compound; space group; system; experimental value; theory; remark; result
Cu3VTe3Se; #160; elements: metals; -; r²SCAN; another defect is cheaper; minimum site-exchange energy of two unlike atoms 2.21 eV
Ca3Cd2As2Se2; R-3m; -; -; G0W0@r²SCAN (with r²SCAN's spin-orbit coupling added); -; "calculated smallest direct gap from G0W0 with spin-orbit coupling 2.07 eV; calculated minimum direct gap minus fundamental gap from G0W0 with spin-orbit coupling 0.01 eV"
Y4O4S3; #38; temp. 600 K; -; r²SCAN; -; "median velocity of phonons carrying heat along the worst-conducting direction 2.4 km/s; median τph (heat carriers, lowest-κ direction) 8.6 ps"
La5YP6; #12; -; -; r²SCAN+rVV10; -; "La 5d electron count per atom (filled states) 1.9; La 4f electron count per atom (filled states) 0.2; barycentre of the filled part of the La 4f band referenced to the Fermi energy -1.20 eV; Y 4d electron count per atom (filled states) 1.8; P 3p electron count per atom (filled states) 4.0; barycentre of the filled part of the P 3p band referenced to the Fermi energy -1.59 eV"
La2Pt3Al4Si2; Cmmm; -; -; r²SCAN; -; D(EF) 0.43 per eV per atom
Li2Ag2SeS; Pm; -; -; r²SCAN; -; "crystal density 4.980 g/cm³; average distance from each atom to its closest neighbor 2.506 angstrom; mean separation ⟨d⟩ between sulfur and its 7 closest neighbors 2.521 angstrom; mean separation ⟨d⟩ between selenium and its 7 closest neighbors 2.604 angstrom"
TlMgGaI2Br4; C2; -; -; r²SCAN; -; electron band mass 0.88 m_0
Sr2Zn(BO3)2; #12; -; -; r²SCAN shifted to the HSE06 gap; -; "RI (long-wavelength limit) 1.75; electronic part of the relative permittivity (εel) 3.06; index of refraction at 589 nm 1.77; birefringence in the long-wavelength limit 0.062; refractive-index anisotropy at 589 nm 0.064; Abbe value 65"
L21 TiCu2Al; -; -; volume = 13.66 Å³/atom (diffraction); vdW-DF2; -; mean atomic volume 14 Å3/atom
LaMgPd; #62; -; -; r²SCAN; -; enthalpy of formation -0.6 eV per atom
amorphous Sb24Ge7Se69; -; -; -; r²SCAN with HSE06's shift; a learned potential made the glass; index of refraction at 1550 nm 3.132
LaInSnGe; Pmmm; -; -; r²SCAN; -; enthalpy of formation -0.5 eV per atom
Bi4Ti3O12; I4/mmm; -; Bi4Ti3O12 (phase not stated): refractive index = 2.59 (single crystal), refractive index = 2.6725 (at 589 nm); r²SCAN shifted to the HSE06 gap with spin–orbit coupling; -; "refractive index perpendicular to the c axis at 589 nm 2.76; refractive index for 589 nm light polarised parallel to the c-axis 2.63"
KLa2NbO6; C2/m; holes; -; r²SCAN with spin–orbit coupling; The holes are so heavy that they may hop rather than move in bands, which the calculation assumes; "Seebeck coefficient at 600 K and a carrier concentration of 1e+18 cm⁻³ 818 μV K⁻¹; Seebeck coefficient at 600 K and a carrier concentration of 1e+19 cm⁻³ 620 μV K⁻¹; Seebeck coefficient at 600 K and a carrier concentration of 1e+20 cm⁻³ 422 μV K⁻¹; Seebeck coefficient at 600 K and a carrier concentration of 1e+21 cm⁻³ 222 μV K⁻¹"
Ba2Au3Zn4In; #115; -; -; r²SCAN; -; enthalpy of formation -0.5 eV per atom
Ag5Cu3(PO4)4; #15; -; -; r²SCAN+U; -; "dNN(P–O) 1.52 angstrom; dNN(Cu–O) 1.92 angstrom; dNN(Ag–O) 2.21 angstrom"
ScHfTaO6; #102; +4.5% [100] uniaxial strain; -; CAM-B3LYP; -; calculated band gap Eg 8.2 eV
Sc6GaAs2Se3; C2/m; -; -; r²SCAN; -; "lightness (L*) 65; a* 3; yellowness (b*) 2; C*ab 4"
W2OF8; #1; -; -; r²SCAN+U+rVV10 and HSE06; signs depend on the cell's orientation; "piezoelectric charge coefficient d31 3.4 pC/N; piezoelectric charge coefficient d32 -4.9 pC/N; piezoelectric charge coefficient d33 0.4 pC/N; piezoelectric charge coefficient d34 -3.7 pC/N; piezoelectric charge coefficient d35 0.9 pC/N; piezoelectric charge coefficient d36 8.7 pC/N"
Cs8Mg3Zn9Te16; P2; -; -; r²SCAN with the gap of HSE06, with independent particles; -; "optical constant k of the film at 248 nm 1.63; film refractive index at 248 nm 2.84"
cotunnite-type PbBr2; -; -; static permittivity = 30 (C23, at 0.5 to 1 MHz); r²SCAN and r²SCAN+rVV10; -; εs 32
Y2Mo4O15; #14; -; a = 6.811, b = 9.583, c = 10.512 Å (monoclinic, single crystal, 293 K, single-crystal X-ray diffraction, on the paper's own axes); PBE+U; -; "lattice constant a 7.005 angstrom; unit cell dimension b 9.663 angstrom; c 10.738 angstrom; unit cell parameter beta 104.67 degrees"
BaCu2F8; #2; -; -; r²SCAN; -; "Ba 5p electron count per atom (filled states) 6.0; band center ε_5p − E_VBM of occupied Ba states -9.01 eV; Cu 3d electron count per atom (filled states) 8.7; band center ε_3d − E_VBM of occupied Cu states -3.61 eV; F 2p electron count per atom (filled states) 5.7; band center ε_2p − E_VBM of occupied F states -2.25 eV"
a-Si45N55 (2.8 g/cm3); -; -; -; r²SCAN+rVV10; "a learned potential made the glass; this method failed its lab check; its conductivities tend to be low"; Allen-Feldman thermal conductivity at 600 K 1.75 W m⁻¹ K⁻¹
HfZrZn2; #123; -; -; r²SCAN; -; resistivity × MFP, worst axis 42.5 ×10⁻¹⁶ Ω m²
BaIn2PaCl8; Pmmm; -; -; r²SCAN+rVV10; -; "abs(CQ) for In 54.2 MHz; In NQR frequency ν_NQR (highest line) 8.98 MHz"
amorphous Mg0.8P0.2O1.3 deposited on indium arsenide; -; -; -; dielectric-dependent PBE0; "a learned potential made the glass; this method failed its lab check"; calculated Eg of the dielectric 6.872 eV
VRh6Pt; #123; -; -; r²SCAN; -; "interband ε2 at 0.5 eV 155; interband ε2 at 0.75 eV 102; interband ε2 at 1 eV 83; interband ε2 at 1.25 eV 66; interband ε2 at 1.5 eV 66; interband ε2 at 2 eV 42"
Li3AsO4; #31; -; -; r²SCAN; signs depend on the cell's orientation; "electro-optic tensor element r33 -0.93 pm/V; electro-optic tensor element r13 0.41 pm/V; electro-optic tensor element r23 0.34 pm/V; electro-optic tensor element r51 0.32 pm/V; electro-optic tensor element r42 0.19 pm/V"
Sr7Hf(BO3)6; #148; excess electron self-trapped as a small polaron; -; r²SCAN; -; "polaron stabilization energy 0.88 eV; depth of the level below the bottom of the conduction band 2.28 eV; lattice distortion energy 1.40 eV"
MgMnGe2O6; #164; -; -; r²SCAN+U; -; enthalpy of formation -2.0 eV per atom
SrSbO2Cl; #63; -; -; strained cells' levels (r²SCAN, without spin-orbit coupling); -; deformation potential E_def of the valence band 0.9 eV